First-principles data

tetragonal ScAu₄ in I4/m, #87
functional: PET-OMAD-S (machine-learned potential)
lowest optical phonon at the zone centre (negative if imaginary): 73.56 cm⁻¹
mean linear thermal expansion coefficient at 300 K: 15.89 10⁻⁶/K
mean Grüneisen parameter at 300 K: 2.892
heat capacity at constant pressure at 300 K: 125.90 J/(mol K)
entropy at 298.15 K: 213.25 J/(mol K)

rhombohedral ordered In₀.₂₅Al₀.₇₅As in R3m, #160
functional: PET-OMAD-S (machine-learned potential)
lowest optical phonon at the zone centre (negative if imaginary): 39.71 cm⁻¹
mean linear thermal expansion coefficient at 300 K: 4.453 10⁻⁶/K
mean Grüneisen parameter at 300 K: 0.544
heat capacity at constant pressure at 300 K: 45.40 J/(mol K)
entropy at 298.15 K: 61.82 J/(mol K)

half-Heusler HfNiSi
functional: DFT-PBEsol
lowest optical phonon at the zone centre (negative if imaginary): 245.5 cm⁻¹
mean linear thermal expansion coefficient at 300 K: 6.899 10⁻⁶/K
mean Grüneisen parameter at 300 K: 1.461
heat capacity at constant pressure at 300 K: 67.71 J/(mol K)
entropy at 298.15 K: 79.53 J/(mol K)

rhombohedral ordered CoGe₀.₂₅Si₀.₇₅ in R3, #146
functional: DFT-PBEsol
lowest optical phonon at the zone centre (negative if imaginary): 185.7 cm⁻¹
mean linear thermal expansion coefficient at 300 K: 9.006 10⁻⁶/K
mean Grüneisen parameter at 300 K: 1.859
heat capacity at constant pressure at 300 K: 43.88 J/(mol K)
entropy at 298.15 K: 43.92 J/(mol K)

tetragonal LaAgSb₂ in P4/nmm, #129
functional: DFT-PBEsol
lowest optical phonon at the zone centre (negative if imaginary): 54.46 cm⁻¹
mean linear thermal expansion coefficient at 300 K: 13.66 10⁻⁶/K
mean Grüneisen parameter at 300 K: 1.766
heat capacity at constant pressure at 300 K: 100.40 J/(mol K)
entropy at 298.15 K: 176.52 J/(mol K)
measured: linear thermal expansion coefficient 15 10⁻⁶/K (single crystal, 300 K, capacitive dilatometry of Bud'ko et al.)

CaAl2Si2-type BaMg2As2 in P-3m1
functional: DFT-PBEsol
lowest optical phonon at the zone centre (negative if imaginary): 92.04 cm⁻¹
mean linear thermal expansion coefficient at 300 K: 12.78 10⁻⁶/K
thermal expansion coefficient across the c axis at 300 K: 11.62 10⁻⁶/K
thermal expansion coefficient along the c axis at 300 K: 15.08 10⁻⁶/K
mean Grüneisen parameter at 300 K: 1.271
heat capacity at constant pressure at 300 K: 119.30 J/(mol K)

SnSi3 in R3m
functional: DFT-PBEsol
lowest optical phonon at the zone centre (negative if imaginary): 73.71 cm⁻¹
mean linear thermal expansion coefficient at 300 K: 3.839 10⁻⁶/K
thermal expansion coefficient across the c axis at 300 K: 3.831 10⁻⁶/K
thermal expansion coefficient along the c axis at 300 K: 3.856 10⁻⁶/K
mean Grüneisen parameter at 300 K: 0.560
heat capacity at constant pressure at 300 K: 85.60 J/(mol K)

orthorhombic ZrTi₂C₃ in Immm, #71
functional: PET-OMAD-S (machine-learned potential)
lowest optical phonon at the zone centre (negative if imaginary): 236.4 cm⁻¹
mean linear thermal expansion coefficient at 300 K: 4.996 10⁻⁶/K
mean Grüneisen parameter at 300 K: 1.310
heat capacity at constant pressure at 300 K: 109.38 J/(mol K)
entropy at 298.15 K: 90.60 J/(mol K)

cubic VFe₂In in Fm-3m, #225
functional: PET-OMAD-S (machine-learned potential)
lowest optical phonon at the zone centre (negative if imaginary): 178.9 cm⁻¹
mean linear thermal expansion coefficient at 300 K: 9.819 10⁻⁶/K
mean Grüneisen parameter at 300 K: 2.101
heat capacity at constant pressure at 300 K: 93.00 J/(mol K)
entropy at 298.15 K: 111.80 J/(mol K)

Heusler TiCu₂Al, 4 GPa
functional: DFT-PBEsol
lowest optical phonon at the zone centre (negative if imaginary): 154.3 cm⁻¹
mean linear thermal expansion coefficient at 300 K: 10.03 10⁻⁶/K
mean Grüneisen parameter at 300 K: 1.680
heat capacity at constant pressure at 300 K: 93.56 J/(mol K)
entropy at 298.15 K: 117.28 J/(mol K)

delafossite copper aluminum oxide (CuAlO2) in R-3m, #166, 2 GPa
functional: DFT-PBEsol
lowest optical phonon at the zone centre (negative if imaginary): 153.6 cm⁻¹
mean linear thermal expansion coefficient at 300 K: 6.231 10⁻⁶/K
thermal expansion coefficient across the c axis at 300 K: 8.705 10⁻⁶/K
thermal expansion coefficient along the c axis at 300 K: 1.283 10⁻⁶/K
mean Grüneisen parameter at 300 K: 1.144
heat capacity at constant pressure at 300 K: 70.72 J/(mol K)
measured: CuAlO2 (delafossite, R-3m) at ambient pressure: linear thermal expansion coefficient 4.1 10⁻⁶/K (along c), linear thermal expansion coefficient 11 10⁻⁶/K (along a)

hexagonal cadmium sulfide (CdS) in P6₃mc, #186
functional: DFT-PBEsol
lowest optical phonon at the zone centre (negative if imaginary): 36.66 cm⁻¹
mean linear thermal expansion coefficient at 300 K: 3.470 10⁻⁶/K
thermal expansion coefficient across the c axis at 300 K: 3.443 10⁻⁶/K
thermal expansion coefficient along the c axis at 300 K: 3.524 10⁻⁶/K
mean Grüneisen parameter at 300 K: 0.415
heat capacity at constant pressure at 300 K: 46.34 J/(mol K)
measured: CdS (greenockite, P63mc): linear thermal expansion coefficient 4 10⁻⁶/K (along c, 298 K); CdS (hexagonal, P63mc): linear thermal expansion coefficient 4 10⁻⁶/K (300 K); CdS (wurtzite, P63mc): linear thermal expansion coefficient 4 10⁻⁶/K (in the basal plane, 300 K), Grüneisen parameter -0.8 (low-temperature limit, from thermal expansion), heat capacity 48.6 J/(mol K) (single crystal, 298 K)

tetragonal strontium tungstate (SrWO4)
functional: PET-OMAD-S (machine-learned potential)
lowest optical phonon at the zone centre (negative if imaginary): 65.34 cm⁻¹
mean linear thermal expansion coefficient at 300 K: 11.54 10⁻⁶/K
mean Grüneisen parameter at 300 K: 1.074
heat capacity at constant pressure at 300 K: 117.00 J/(mol K)
entropy at 298.15 K: 143.94 J/(mol K)
measured: linear thermal expansion coefficient 5.86 10⁻⁶/K (in the basal plane, 303 K, quoted from Deshpande and Suryanarayana), heat capacity 31.413 cal/(mol K) (298 K), standard entropy 138 J/(mol K) (tetragonal, 298 K)

C40 chromium disilicide (CrSi2) in P6₂22, #180
functional: DFT-PBEsol
lowest optical phonon at the zone centre (negative if imaginary): 205.3 cm⁻¹
mean linear thermal expansion coefficient at 300 K: 7.528 10⁻⁶/K
thermal expansion coefficient across the c axis at 300 K: 8.123 10⁻⁶/K
thermal expansion coefficient along the c axis at 300 K: 6.338 10⁻⁶/K
mean Grüneisen parameter at 300 K: 1.646
heat capacity at constant pressure at 300 K: 61.38 J/(mol K)
measured: linear thermal expansion coefficient 12.9 10⁻⁶/K, linear thermal expansion coefficient 9.2 10⁻⁶/K (in the basal plane, 293 to 873 K), linear thermal expansion coefficient 7.51 10⁻⁶/K (along c, 295 to 800 K, powder X-ray diffraction), Grüneisen parameter 2 (295 K, approximate), heat capacity 63.58 J/(mol K) (298.15 K)

Na2O in Fm-3m
functional: PET-OMAD-S (machine-learned potential)
lowest optical phonon at the zone centre (negative if imaginary): 237.8 cm⁻¹
mean linear thermal expansion coefficient at 300 K: 26.29 10⁻⁶/K
mean Grüneisen parameter at 300 K: 1.428
heat capacity at constant pressure at 300 K: 69.45 J/(mol K)
entropy at 298.15 K: 77.04 J/(mol K)
measured: heat capacity 69.1 J/(mol K) (298 K), standard entropy 75.06 J/(mol K) (298.15 K)

hexagonal tin (Sn) in P6₃/mmc, #194
functional: DFT-PBEsol
lowest optical phonon at the zone centre (negative if imaginary): 27.37 cm⁻¹
mean linear thermal expansion coefficient at 300 K: 5.603 10⁻⁶/K
mean Grüneisen parameter at 300 K: 0.617
heat capacity at constant pressure at 300 K: 24.27 J/(mol K)
entropy at 298.15 K: 43.76 J/(mol K)
measured: Sn (I41/amd): Grüneisen parameter 2.25 (298 K, from compiled expansion), standard entropy 51.5 J/(mol K) (298.15 K); Sn (body-centered tetragonal, I41/amd): linear thermal expansion coefficient 22 10⁻⁶/K (293 K); Sn (β, I41/amd): heat capacity 26.9 J/(mol K) (300 K)

α-GeTe in R3m
functional: PET-OMAD-S (machine-learned potential)
lowest optical phonon at the zone centre (negative if imaginary): 76.51 cm⁻¹
mean linear thermal expansion coefficient at 300 K: 11.94 10⁻⁶/K
thermal expansion coefficient across the c axis at 300 K: 18.96 10⁻⁶/K
thermal expansion coefficient along the c axis at 300 K: -2.116 10⁻⁶/K
mean Grüneisen parameter at 300 K: 0.895
heat capacity at constant pressure at 300 K: 49.22 J/(mol K)
measured: linear thermal expansion coefficient 23 10⁻⁶/K (298 K), heat capacity 51.9 J/(mol K) (298.15 K)

tetragonal Ga₂AlP₂Sb in I-4m2, #119
functional: PET-OMAD-S (machine-learned potential)
lowest optical phonon at the zone centre (negative if imaginary): 65.81 cm⁻¹
mean linear thermal expansion coefficient at 300 K: 3.108 10⁻⁶/K
mean Grüneisen parameter at 300 K: 0.386
heat capacity at constant pressure at 300 K: 134.04 J/(mol K)
entropy at 298.15 K: 175.86 J/(mol K)

GaAlN2 in R-3m
functional: PET-OMAD-S (machine-learned potential)
lowest optical phonon at the zone centre (negative if imaginary): 197.7 cm⁻¹
mean linear thermal expansion coefficient at 300 K: 8.183 10⁻⁶/K
thermal expansion coefficient across the c axis at 300 K: 9.222 10⁻⁶/K
thermal expansion coefficient along the c axis at 300 K: 6.103 10⁻⁶/K
mean Grüneisen parameter at 300 K: 1.810
heat capacity at constant pressure at 300 K: 74.04 J/(mol K)

AlB2-type yttrium diboride (YB2)
functional: DFT-PBEsol
lowest optical phonon at the zone centre (negative if imaginary): 355.9 cm⁻¹
mean linear thermal expansion coefficient at 300 K: 5.912 10⁻⁶/K
thermal expansion coefficient across the c axis at 300 K: 5.141 10⁻⁶/K
thermal expansion coefficient along the c axis at 300 K: 7.455 10⁻⁶/K
mean Grüneisen parameter at 300 K: 1.206
heat capacity at constant pressure at 300 K: 54.78 J/(mol K)
measured: linear thermal expansion coefficient 9.4 10⁻⁶/K (along a, 300 to 900 K), linear thermal expansion coefficient 9.4 10⁻⁶/K (in the basal plane, 300 to 900 K), linear thermal expansion coefficient 8.5 10⁻⁶/K (along c, 300 to 900 K)

trigonal Pd₂In₃ in P-3m1, #164
functional: DFT-PBEsol
lowest optical phonon at the zone centre (negative if imaginary): 90.16 cm⁻¹
mean linear thermal expansion coefficient at 300 K: 13.89 10⁻⁶/K
thermal expansion coefficient across the c axis at 300 K: 15.07 10⁻⁶/K
thermal expansion coefficient along the c axis at 300 K: 11.52 10⁻⁶/K
mean Grüneisen parameter at 300 K: 2.185
heat capacity at constant pressure at 300 K: 125.40 J/(mol K)

cubic lead chloride (PbCl2) in Fm-3m, #225
functional: DFT-PBEsol
lowest optical phonon at the zone centre (negative if imaginary): 78.69 cm⁻¹
mean linear thermal expansion coefficient at 300 K: 30.98 10⁻⁶/K
heat capacity at constant pressure at 300 K: 78.48 J/(mol K)
entropy at 298.15 K: 135.87 J/(mol K)
measured: PbCl2 (Pnma): linear thermal expansion coefficient 31 10⁻⁶/K (293 to 393 K), heat capacity 76.99 J/(mol K) (298 K), standard entropy 136 J/(mol K) (298.15 K)

tetragonal RhNiAl₂ in P4/mmm, #123
functional: DFT-PBEsol
lowest optical phonon at the zone centre (negative if imaginary): 154.4 cm⁻¹
mean linear thermal expansion coefficient at 300 K: 10.33 10⁻⁶/K
mean Grüneisen parameter at 300 K: 1.968
heat capacity at constant pressure at 300 K: 91.84 J/(mol K)
entropy at 298.15 K: 103.20 J/(mol K)

AlB2-type niobium diboride (NbB2), 8 GPa
functional: DFT-PBEsol
lowest optical phonon at the zone centre (negative if imaginary): 455.1 cm⁻¹
mean linear thermal expansion coefficient at 300 K: 4.873 10⁻⁶/K
thermal expansion coefficient across the c axis at 300 K: 2.614 10⁻⁶/K
thermal expansion coefficient along the c axis at 300 K: 9.391 10⁻⁶/K
mean Grüneisen parameter at 300 K: 1.635
heat capacity at constant pressure at 300 K: 48.15 J/(mol K)
measured: NbB2 (P6/mmm) at ambient pressure: linear thermal expansion coefficient 8 10⁻⁶/K, linear thermal expansion coefficient 5.51 10⁻⁶/K (polycrystal, in the basal plane, 298 to 1023 K, high-temperature X-ray diffraction), linear thermal expansion coefficient 8.4 10⁻⁶/K (along c); NbB2 (hexagonal, P6/mmm) at ambient pressure: heat capacity 48 J/(mol K)

L12 zirconium trialuminide (ZrAl3) in Pm-3m, #221
functional: PET-OMAD-S (machine-learned potential)
lowest optical phonon at the zone centre (negative if imaginary): 205.1 cm⁻¹
mean linear thermal expansion coefficient at 300 K: 14.43 10⁻⁶/K
mean Grüneisen parameter at 300 K: 1.865
heat capacity at constant pressure at 300 K: 92.24 J/(mol K)
entropy at 298.15 K: 104.00 J/(mol K)
measured: ZrAl3 (tetragonal, I4/mmm): linear thermal expansion coefficient 12.1 10⁻⁶/K

tetragonal BaAgTeF in P4/nmm, #129
functional: DFT-PBEsol
lowest optical phonon at the zone centre (negative if imaginary): 34.39 cm⁻¹
mean linear thermal expansion coefficient at 300 K: 20.60 10⁻⁶/K
mean Grüneisen parameter at 300 K: 1.730
heat capacity at constant pressure at 300 K: 99.56 J/(mol K)
entropy at 298.15 K: 174.00 J/(mol K)

tetragonal ordered Ga₀.₅Al₀.₅As in P-4m2, #115
functional: DFT-PBEsol
lowest optical phonon at the zone centre (negative if imaginary): 70.98 cm⁻¹
mean linear thermal expansion coefficient at 300 K: 5.055 10⁻⁶/K
mean Grüneisen parameter at 300 K: 0.649
heat capacity at constant pressure at 300 K: 45.46 J/(mol K)
entropy at 298.15 K: 60.76 J/(mol K)

trigonal ordered Sc₀.₅In₀.₅N in P3m1, #156
functional: PET-OMAD-S (machine-learned potential)
lowest optical phonon at the zone centre (negative if imaginary): 115.3 cm⁻¹
mean linear thermal expansion coefficient at 300 K: 2.873 10⁻⁶/K
mean Grüneisen parameter at 300 K: 0.554
heat capacity at constant pressure at 300 K: 38.40 J/(mol K)
entropy at 298.15 K: 40.46 J/(mol K)

tetragonal CaNi₂As₂ in I4/mmm, #139
functional: DFT-PBEsol
lowest optical phonon at the zone centre (negative if imaginary): 42.67 cm⁻¹
mean linear thermal expansion coefficient at 300 K: 17.85 10⁻⁶/K
mean Grüneisen parameter at 300 K: 2.152
heat capacity at constant pressure at 300 K: 123.20 J/(mol K)
entropy at 298.15 K: 172.85 J/(mol K)

smithsonite (zinc carbonate) (ZnCO3) in R-3c, #167
functional: PET-OMAD-S (machine-learned potential)
lowest optical phonon at the zone centre (negative if imaginary): 141.7 cm⁻¹
mean linear thermal expansion coefficient at 300 K: 9.637 10⁻⁶/K
mean Grüneisen parameter at 300 K: 1.261
heat capacity at constant pressure at 300 K: 79.95 J/(mol K)
entropy at 298.15 K: 81.55 J/(mol K)
measured: linear thermal expansion coefficient 9.07 10⁻⁶/K (calcite type, in the basal plane, 298 K), heat capacity 79.7 J/(mol K) (298 K), standard entropy 82.4 J/(mol K) (smithsonite, 298 K)

TiAlRu2 in P4/mmm
functional: DFT-PBEsol
lowest optical phonon at the zone centre (negative if imaginary): 159.6 cm⁻¹
mean linear thermal expansion coefficient at 300 K: 7.143 10⁻⁶/K
thermal expansion coefficient across the c axis at 300 K: 7.006 10⁻⁶/K
thermal expansion coefficient along the c axis at 300 K: 7.417 10⁻⁶/K
mean Grüneisen parameter at 300 K: 1.754
heat capacity at constant pressure at 300 K: 92.56 J/(mol K)

tetragonal Cd₃SnTe₄ in P4/mmm, #123
functional: PET-OMAD-S (machine-learned potential)
lowest optical phonon at the zone centre (negative if imaginary): 18.75 cm⁻¹
mean linear thermal expansion coefficient at 300 K: 19.86 10⁻⁶/K
thermal expansion coefficient across the c axis at 300 K: 19.87 10⁻⁶/K
thermal expansion coefficient along the c axis at 300 K: 19.85 10⁻⁶/K
mean Grüneisen parameter at 300 K: 1.990
heat capacity at constant pressure at 300 K: 203.84 J/(mol K)